Within HSE06, Lu3Al5O12 (Ia-3d) is found to have a formation enthalpy of -3.4 eV per atom.
Co4 K10 O9 (P1) was studied in r²SCAN, where its total magnetic moment per atom equals 0.0 μB/atom.
Ag1 O7 P2 Sc1 (C2) was studied in r²SCAN, where its Vzz(P) equals 5.44 ×10²¹ V/m² and its electric field gradient asymmetry η at the phosphorus nucleus equals 0.31.
Within r2SCAN+rVV10 with HSE06 band edges, Bi on P's site in Ca6Bi2AsP (P21/c) is found to have a N_unpaired (q = +1) of 1 and a N_unpaired (q = 0) of 0.00.
Within HSE06 with spin–orbit coupling, holes in C6H6CdINO3 (P-1) (remark: The holes are so heavy that they may hop rather than move in bands, which the calculation assumes) is found to have a 900 K Seebeck coefficient when doped to 1e+18 carriers per cubic centimeter of 758 uV/K, a 900 K Seebeck coefficient when doped to 1e+19 carriers per cubic centimeter of 560 uV/K, a 900 K Seebeck coefficient when doped to 1e+20 carriers per cubic centimeter of 360 uV/K and a 900 K Seebeck coefficient when doped to 1e+21 carriers per cubic centimeter of 156 uV/K.
Within r2SCAN+rVV10, Pd2 Sb4 Sr3 (C2/m) is found to have an elastic stiffness constant C11 of 79.4 GPa, an elastic stiffness constant C12 of 39.2 GPa, an elastic stiffness constant C13 of 38.0 GPa, an elastic stiffness constant C22 of 131 GPa, an elastic stiffness constant C23 of 42.3 GPa and an elastic stiffness constant C33 of 87.8 GPa.
Within r2SCAN+U, V2(PO4)3 (P-1) is found to have a mean Bader atomic volume of vanadium of 6.4 Å^3, a mean Bader atomic volume of phosphorus of 2.8 Å^3 and a mean Bader atomic volume of oxygen of 15.5 Å^3.
Within r²SCAN, the (011) surface of Gd5 O12 Y3 (I212121) (GdO3 termination above GdY, GdO3 and GdO2 and, on the other side, GdO2 termination above Y2O2) is found to have an average surface energy of 1.26 J m⁻², an ESS − EV (filled surface states) of 0.33 eV, a surface LUMO depth below the bulk conduction band minimum of 0.65 eV and an average isotropic surface stress (positive = tensile) of 0.2 N/m.
cubic RbF (100) on top of cubic RbAu (110) was studied in r2SCAN+rVV10 with HSE06 band edges, where its valence band offset of RbF with respect to RbAu equals -5.03 eV and its conduction band offset of RbF with respect to RbAu equals 2.53 eV.
Within r2SCAN with HSE06 band edges, Er(Sm) in I3 O9 Sm1 (P21/c) (in equilibrium with the phases into which the crystal would decompose) is found to have a charge-state 0 formation energy (EF at the VB maximum) of 0.17 eV, a charge-state -1 formation energy (EF at the VB maximum) of 4.35 eV and a charge-state -2 formation energy (EF at the VB maximum) of 7.53 eV.
Ag1 Ga1 Zr2 (Fm-3m) was studied in PET-MAD-S 1.6 (machine-learned potential) (remark: without LO-TO splitting), where its highest Γ-point phonon frequency equals 182 cm^-1.
The (11-20) surface of N1 Sn1 Ti2 (R3m) (4.6 Å film) was studied in HSE12s, where its computed bandgap equals 0.0 eV.
Within r2SCAN+rVV10, C10H18N8O14U (P-1) is found to have an E_hull of 487 meV/atom, a cohesive energy Ec of 4.46 eV per atom, a crystal density of 2.32 g cm⁻³ and a formation energy with SOC of -0.474 eV per atom.
In3CrO6 (R-3) (at 600 K) was studied in r2SCAN+U, where its 3rd-order/2nd-order force ratio in percent for thermal displacements with classical statistics equals 21, its four-phonon share of heat-carrying phonon scattering in per cent equals 6 and its off-diagonal contribution to lattice thermal conductivity in percent equals 9.
Ca(Mo) in scheelite-type CaMoO4 (I41/a) was studied in r2SCAN with HSE06 band edges, where its (1+/0) charge transition level above the VBM equals 1.93 eV, its donor ionization energy (1+/0) equals 2.95 eV, its acceptor ionization energy (0/1−) equals 1.99 eV, its (0/1−) charge transition level below the CBM equals 2.89 eV, its (1−/2−) charge transition level above the VBM equals 2.57 eV and its (1−/2−) charge transition level below the CBM equals 2.32 eV.
defect chalcopyrite CdIn2Te4 was studied in HSE06+D3, where its formation enthalpy equals -0.4 eV per atom.
P6/mmm ZrB2(10-11) on Cmc21 Si2N2O(010) was studied in r2SCAN+rVV10 (remark: this method failed a lab check: work of separation), where its work of separation per unit area equals 2.39 J m⁻².
Within r²SCAN, Al2 Nb2 Ta1 (P4/mbm) is found to have an elastic stiffness constant C11 of 320 GPa, an elastic stiffness constant C12 of 101 GPa, an elastic stiffness constant C13 of 112 GPa, an elastic stiffness constant C33 of 273 GPa, an elastic stiffness constant C44 of 132 GPa and an elastic stiffness constant C66 of 114 GPa.
Li2 Mo4 O13 (P-1) was studied in r²SCAN, where its electron effective mass for density of states calculations equals 7.6 m_e, its effective DOS Nc (T = 300 K) equals 5.3e+20 cm^-3, its energy offset of the second conduction band from the first equals 0.04 eV, its hole effective mass mh* equals 5.0 m_e, its hole density-of-states effective mass equals 4.5 m_e and its effective valence band density of states (300 K) equals 2.4e+20 cm^-3.
N(O) (site 1 of 3) in Al2 O4 Sr1 (Ama2) (12.5% N) was studied in B1WC, where its computed widest DOS gap near the Fermi level EF equals 2.238 eV, its computed E_gap (HOMO-LUMO) equals 2.238 eV, its cell spin magnetic moment equals 1 μ_B and its max. atomic spin moment ms equals 0.536 μ_B. Experimentally, undoped Al2 O4 Sr1 (P21) has a band gap of 6.5 eV.
Within r2SCAN+rVV10, C8H14 (P21/c) is found to have an E_hull of 130 meV/atom, a cohesive energy Ec of 4.37 eV per atom and a crystal density of 1.01 g cm⁻³.
Within r²SCAN, N6 W5 (P63/mcm) is found to have a crystal density of 14.36 g cm⁻³, a formation energy with respect to competing phases of 172 meV/atom, a cohesive energy Ec of 6.58 eV per atom and a N(EF) of 0.02 per eV per atom.
Within r²SCAN, Au4 Mg2 Y3 (Amm2) is found to have an elastic stiffness constant C11 of 105 GPa, an elastic stiffness constant C12 of 73.8 GPa, an elastic stiffness constant C13 of 80.1 GPa, an elastic stiffness constant C22 of 124 GPa, an elastic stiffness constant C23 of 59.8 GPa and an elastic stiffness constant C33 of 113 GPa.
Hf1 O4 Zn2 (Cmmm) was studied in MS2 (remark: doubtful), where its hole effective mass (harmonic mean over directions) equals 1.699 m_e.